DFT results

DFT (r2SCAN) gives tetragonal GaIr₄Zn₃ (space group I4/mmm) an average interband ε₂ between 800 and 2500 nm of 12.
r²SCAN+rVV10 gives monoclinic CoNiSe₄ (space group P2/m) an overall nucleus-to-nucleus thickness of the 2D sheet of 2.69 angstrom, an interlayer distance in the bulk crystal of 4.99 angstrom and a nearest atom-pair distance across the interlayer gap of 3.10 angstrom.
r²SCAN with HSE06 band edges predicts that niobium on the tungsten site (NbW) in monoclinic O₉Sr₃W₂ (space group C2/c) (remark: further charges may be stable) has a (-/0) charge transition level above the VBM of 0.98 eV and a (-/0) charge transition level below the CBM of 3.32 eV.
When PbF2 (Pnma) is measured, the density is 8.24 g/cm³ (α, orthorhombic) and a = 6.447, b = 3.902, c = 7.651 Å (cotunnite (alpha), powder, 300 K, Pnma setting, x-ray diffraction, on the paper's own axes). DFT (r2SCAN) predicts that α-lead(II) fluoride has a crystallographic density Dx of 8.548 g/cc, a mean nearest-neighbor separation of 2.440 angstrom, a unit-cell parameter a of 6.407 angstrom, a cell parameter along the b axis of 3.879 angstrom, a lattice parameter c of 7.666 angstrom and a shortest Pb–X distance (X any atom) of 2.435 angstrom.
DFT (r2SCAN) predicts that monoclinic Ba₃CaO₉Rh₂ (space group C2/c) has a Drude plasma energy ħΩ_p of 1.07 eV, a r.m.s. Fermi speed of 1.42 ×10⁵ m/s, a ρλ of 65.8 ×10⁻¹⁶ Ω m², a lowest plasma frequency ωp of 0.73 eV, an ωp,max of 1.52 eV and a resistivity scaling figure of merit ρλ for the best axis of 34.0 ×10⁻¹⁶ Ω m².
DFT (r2SCAN) predicts that monoclinic AgCaO₆Se₂ (space group C2/c) has a shear modulus μ of 11.4 GPa, a tensile modulus of 31.6 GPa, a Poisson's ratio of 0.38, a crystallographic density Dx of 4.44 g/cc, a bulk modulus of 37.7 GPa and a universal elastic anisotropy index of 8.2.
DFT (r2SCAN) gives cubic CrIn₃O₆ (space group Ia3̄) a formation energy of -2.0 eV atom⁻¹.
HISS gives tetragonal GdGePt₃ (space group P4mm) a calculated Eg of 0.0 eV.
r²SCAN+rVV10 gives P3121 GaPO4(0001) on Pnma BaCu2Se2(001) a shortest nearest-neighbor distance across the interface of 2.34 angstrom.
hybrid DFT (HSE06) gives LiGeSbSe3 (space group P3m1) a calculated Eg of 1.0 eV.
r²SCAN with HSE06 band edges gives a nitrogen-on-aluminum antisite defect (NAl) in cubic ordered Ga₀.₇₅Al₀.₂₅N (space group P4̄3m) (under the most favorable growth conditions for the defect) a formation energy at the VBM for charge state +2 of 6.11 eV, a formation energy at the VBM for charge state +1 of 7.07 eV, a formation energy at the VBM for charge state 0 of 9.36 eV, a formation energy at the VBM for charge state -1 of 11.80 eV and a formation energy at the VBM for charge state -2 of 15.90 eV.
r²SCAN+rVV10 with HSE06 band edges gives a tellurium vacancy (VTe) in hexagonal MoSe₄Te₂W₂ (space group P6̄m2) (under the most favorable growth conditions for the defect) a defect formation enthalpy with the Fermi energy at midgap of 1.57 eV.